formula, symmetry, case, functional, remark, result, observed
Tl2Hg3Te4, "C2/c, monoclinic", -, "strained cells' levels (r2SCAN, without spin-orbit coupling)", -, electron deformation potential 1.1 eV, -
In5Al3N4Sb4, R3m, -, PBEsol+D3(BJ), doubtful: it includes the strain energy of another functional's geometry, ΔH_f -0.04 eV per atom, -
88.9SiO2·11.1P2O5 glass, -, -, r2SCAN+rVV10, a learned potential made the glass, electronic dielectric constant 2.20; static relative permittivity 4.04, -
H4MnAs3NS6, R3, -, r2SCAN0, -, calculated bandgap energy 3.92 eV, band gap = 2.08 eV (optical absorption edge)
LiZnBiF6, "P3, trigonal", -, r2SCAN+D3(BJ)+SOC, -, ΔH_f -2.61 eV per atom, -
La2Ir4CuGe3, "P-4m2, tetragonal", -, DFT-r2SCAN, -, ρ × λ (worst axis) 42.6 ×10⁻¹⁶ Ω m², -
film of NbO on GaAs (001), -, -, r2SCAN with HSE06 band edges, this method failed its lab check, n-SBH 0.75 eV; p-SBH 0.48 eV, -
VCrCoGa, F-43m, -, DFT-r2SCAN, -, unscreened Drude plasma frequency ħω_p 2.84 eV; energy of the lowest plasmon mode 16.59 eV; opaque-surface solar absorptance α_sol 47 %; VLT (10 nm film) 13 %; average interband ε₂ between 800 and 2500 nm 20, -
59.5ZnO-32.4SiO2-8.1Ga2O3 glass (mol%), -, -, r2SCAN+rVV10, a learned potential made the glass, ρ 4.31 g/cm3, -
Ba2RhOF6, "Cc, monoclinic", -, DFT-r2SCAN, -, pressure coefficient of the band gap dE_g/dP -4.7 meV/GPa; calculated band gap volume deformation potential 0.30 eV; calculated derivative of the smallest direct gap with respect to ln V 0.36 eV; d ln μ/d ln V of the magnetic moment μ 0.53; incompressibility K 64.5 GPa, -
C26H18N6O12, "P-1, triclinic", -, r2SCAN+rVV10 shifted to the HSE06 gap, -, direct absorption edge (α = 1 μm⁻¹) 3.24 eV; calculated offset of the absorption onset above the band gap 0.28 eV; direct absorption edge (α = 10 μm⁻¹) 3.39 eV; α_direct at λ = 589 nm 0.00 per μm; limiting efficiency of a 0.5-micrometre-thick solar cell based on the direct absorption spectrum 3.2 %, -
SrPbH2O2ClBr, P3m1, 1 + 1 superlattice, DD-RSH-CAM, -, median optical excitation energy 10.41 eV, -
amorphous Hf44Zr35Y21 oxynitride with 8% N, -, -, r2SCAN+rVV10, a learned potential made the glass, electronic dielectric constant 4.65; static relative permittivity 23.0, -
Sb3As, "R-3m, rhombohedral", -, r2SCAN+rVV10, -, atomic volume 26.5 Å³/atom, -
RbAg2IBr6, "P1, triclinic", -, r2SCAN+rVV10, -, E_hull 76 meV atom⁻¹; cohesive energy E_c 2.30 eV per atom; mass density 4.51 g/cm3; DFT+SOC formation energy -0.551 eV per atom, -
CsLi2AsO4, "I-42m, tetragonal", -, DFT-HSE06, -, calculated bandgap energy 5.33 eV, -
Sn4S6SeTe, "P3m1, trigonal", -, OFR2, doubtful, electronic DOS in a window of about ±0.4 eV centered on the Fermi energy 0.137 states/eV per atom, -
Cs2S3, "Cmc21, orthorhombic", -, r2SCAN+rVV10, -, shear modulus of elasticity 7 GPa; Young's modulus 19 GPa, -
Co6AlGa, "P4/mmm, tetragonal", (110) in-plane biaxial strain of +1.5%, DFT-PBEsol, -, net spin moment 0.91 μB/atom, -
Zr3O, R-3c, "Zr 3d core level, reference: zirconium, in space group 194", DFT-r2SCAN, -, Fermi-level-referenced binding energy (BE) 179.06 eV; BE shift 0.26 eV; initial-state contribution to the core-level shift 0.16 eV; final-state screening contribution to the chemical shift 0.09 eV, -
Ba2RhGa3, "P63/mmc, hexagonal", -, DFT-r2SCAN, -, interband part of Im ε(ω) at a photon energy of 3 eV 13; interband part of Im ε(ω) at a photon energy of 5 eV 5.2, -
beta-Si3N4, P63/m, Al on Si's site, r2SCAN with HSE06 band edges, -, unpaired electron count at charge 0 1; unpaired electron count at charge -1 0.00, -
CsCdIrBr6, "P312, trigonal", -, r2SCAN+rVV10 shifted to the HSE06 gap, -, static index of refraction (electronic only) 1.89; ε_∞ 3.57; index of refraction at 589 nm 1.95; double refraction at long wavelengths 0.038; Δn at 589 nm 0.050; Abbe no. 20, -
MgCr2F12, "P-1, triclinic", -, r2SCAN+U+rVV10, -, atomic volume 11.8 Å³/atom, -